r²SCAN gives Zr₄InSbN₂ (P-6m2) a plasma energy of 3.64 eV, an rms band velocity at the Fermi level of 4.22 ×10⁵ m/s, a λ × ρ0 of 17.1 ×10⁻¹⁶ Ω m², a minimum plasma energy ħω_p of 2.29 eV, a maximum plasma energy ħω_p of 4.15 eV and a ρλ product along the best axis of 13.1 ×10⁻¹⁶ Ω m².

r²SCAN predicts that Pd₈AuAl₂ (Immm) has a DOS at the Fermi level (SOC included) of 0.38 per eV per atom.

r2SCAN with spin–orbit coupling predicts that electrons in scheelite-type ScVO4 (I41/a) has a Seebeck coefficient at 300 K and a carrier concentration of 1e+18 cm⁻³ of -756 μV/K, a Seebeck coefficient at 300 K and a carrier concentration of 1e+19 cm⁻³ of -558 μV/K, a Seebeck coefficient at 300 K and a carrier concentration of 1e+20 cm⁻³ of -363 μV/K and a Seebeck coefficient at 300 K and a carrier concentration of 1e+21 cm⁻³ of -187 μV/K.

HSE06 gives Ni₁₅Ti₄O₂₄ (P-3m1) a theoretical band gap Eg of 2.79 eV.

PBEsol predicts that Zr₆In₂N (Fm-3m) (remark: doubtful) has an e-ph coupling constant of 2.819 and an electron MFP at 300 K of 1.702 nm.

r²SCAN gives LiGaO2 (Pna21) (remark: signs depend on the cell's orientation) a d15 of 7.5 pC/N, a d24 of 5.9 pC/N, a d31 of 3.1 pC/N, a d32 of 5.0 pC/N and a d33 of -9.2 pC/N.

r2SCAN with HSE06 band edges predicts that the point defect C(O) in calcium peroxide (C2/c) (in equilibrium with the phases into which the crystal would decompose) (remark: further charges may be stable) has an E_f(q = +2, EF = E_VBM) of 3.22 eV, an E_f(q = +1, EF = E_VBM) of 5.13 eV and an E_f(q = 0, EF = E_VBM) of 6.40 eV.

As measured, CuS2 (Pa-3) has a volume of 16.17 Å³/atom (diffraction). PBEsol gives pyrite-type copper disulfide a cell volume per atom of 15.5 Å^3/atom.

PET-OMat-S (machine-learned potential) predicts that VCo₂Zn (I4/mmm) has a frequency of the highest optical mode at Γ in the computed cell of 274.1 cm⁻¹.

HSE06 gives Hf2TaNb5S12 (P1) a formation energy from the elements of -1.28 eV/atom.

r2SCAN+rVV10 with HSE06 band edges predicts that Fm-3m YN(100) on R-3c AlF3(01-12) has a valence band offset (YN relative to AlF₃) of 9.41 eV and a conduction band offset (YN relative to AlF₃) of -0.271 eV.

r²SCAN predicts that Ba₂CaMgAl₂F₁₄ (C2/c) has a √⟨u²⟩ per Cartesian component for Ba at 298 K of 0.095 Å, a √⟨u²⟩ per Cartesian component for Ca at 298 K of 0.087 Å, a √⟨u²⟩ per Cartesian component for Mg at 298 K of 0.082 Å, a √⟨u²⟩ per Cartesian component for Al at 298 K of 0.079 Å and a √⟨u²⟩ per Cartesian component for F at 298 K of 0.106 Å.

r²SCAN gives Ga2TiO5 (P21) a position of the strongest Raman peak of 843 cm⁻¹, an area % of the strongest Raman peak of 11, a scattering efficiency of the strongest Raman-active phonon of 81 ×10⁻⁹ per cm per sr, a Raman scattering efficiency integrated over the whole spectrum of 760 ×10⁻⁹ per cm per sr and an average ion-clamped dielectric constant of 4.32.

r2SCAN+rVV10 predicts that the 121Sb Mössbauer effect in SbSe₂ (Cm) has a ⟨δ⟩ relative to InSb of -6.31 mm/s.

rVV10 predicts that BaMgPb (P4/nmm) has a formation energy from the elements of -0.46 eV/atom.

r2SCAN shifted to the HSE06 gap gives RbBr₂F₁₁ (I4/mcm) a direct absorption edge (α = 1 μm⁻¹) of 4.46 eV, a theoretical energy difference ΔE (absorption onset minus band gap) of 0.00 eV, a direct absorption edge (α = 10 μm⁻¹) of 4.49 eV, an α_dir(589 nm) of 0.00 per μm and an ideal solar cell efficiency η (thickness L = 0.5 μm, direct absorption) of 0.0 %.

r²SCAN predicts that La3ZnSi2 (Pnma) has an average Bader charge of La of 1.24 e, an average Bader charge of Zn of -0.54 e and an average Bader charge of Si of -1.59 e.

r²SCAN predicts that HgCd₂ZnS₄ (Pmn2₁) has a cell volume per atom of 23.9 Å^3/atom.

r2SCAN+rVV10 with HSE06 band edges predicts that Na₃OCl(100) (Pm-3m) with a NaBr(100) (Fm-3m) overlayer has a valence band offset (NaBr relative to Na₃OCl) of -1.03 eV and a conduction band offset (NaBr relative to Na₃OCl) of 0.645 eV.

r²SCAN predicts that La(SeO₃)F (P2₁/m) has a theoretical smallest direct gap of 4.75 eV.

r2SCAN+rVV10 gives TeSO₅ (P-1) a G of 25.7 GPa, a Young's modulus of 65.0 GPa, a Poisson ratio (ν) of 0.26, a mass per unit volume of 4.26 g cm⁻³, a hydrostatic bulk modulus of 41.9 GPa and an A^U of 1.4.

r²SCAN predicts that KAg₂AsO₄ (I-42m) has a mass per unit volume of 5.35 g cm⁻³.

r2SCAN+rVV10 predicts that K₂PbSeS (P2₁/m) has an electron band mass of 0.51 m_e.

r²SCAN predicts that Sm₂PdAs₂ (P6₃/mmc) has a formation energy from the elements of -1.52 eV/atom.

G₀W₀@r2SCAN (with r2SCAN's spin-orbit coupling added) predicts that KZnAs (P6₃/mmc) has a theoretical lowest direct G₀W₀ quasiparticle gap including SOC of 1.39 eV and a theoretical difference between the direct and fundamental band gaps (G0W0+SOC) of 0.00 eV.

r²SCAN predicts that Pr₃TiSb₅ (P6₃/mcm) has an electron-phonon resistivity at 300 K of 54.0 μΩ-cm.

r2SCAN with spin–orbit coupling gives alpha-Ce(SO₄)₂·4H₂O (remark: The undoped crystal's own electrons and holes change the coefficient by 10 μV/K or more up to 10¹⁸ per cm³ at 900 K, and the second set's often at heavier doping and lower temperature too. Those values hang on the gap, and on giving electrons and holes the same relaxation time. r2SCAN usually makes a gap too narrow. HSE06 gives these bands a gap of 2.56 eV; The holes are so heavy that they may hop rather than move in bands, which the calculation assumes) a Seebeck coefficient Sa of the undoped material at 900 K of 815 μV/K and a b-axis Seebeck coefficient αb (undoped, T = 900 K) of 704 μV/K.

r2SCAN+rVV10 shifted to the HSE06 gap predicts that Na3Er2SbTe6 (C2/m) (remark: 4f levels left out) has a theoretical energy difference ΔE (absorption onset minus band gap) of 0.10 eV, a direct absorption edge (α = 10 μm⁻¹) of 2.49 eV, an α_dir(589 nm) of 0.00 per μm and an ideal solar cell efficiency η (thickness L = 0.5 μm, direct absorption) of 13.3 %.

r²SCAN predicts that the (11-22) facet of Hf₅CuSn₃ (P6₃/mcm) has a surface energy of 1.64 J m-2.

r2SCAN+rVV10 predicts that TlAlSe₂ (C2/c) has a theoretical band gap Eg of 1.83 eV.

r²SCAN gives MgTa₂Rh₃Sb₃ (Cc) an average QTAIM atomic volume of Mg of 6.0 Å^3, an average QTAIM atomic volume of Ta of 15.6 Å^3, an average QTAIM atomic volume of Rh of 21.6 Å^3 and an average QTAIM atomic volume of Sb of 25.0 Å^3.

r2SCAN50 gives Ba₄Zn₂PNAs₂ (Pm) (-0.5% biaxial strain in the (001) plane) a theoretical lowest direct band-gap energy E_dir of 3.347 eV.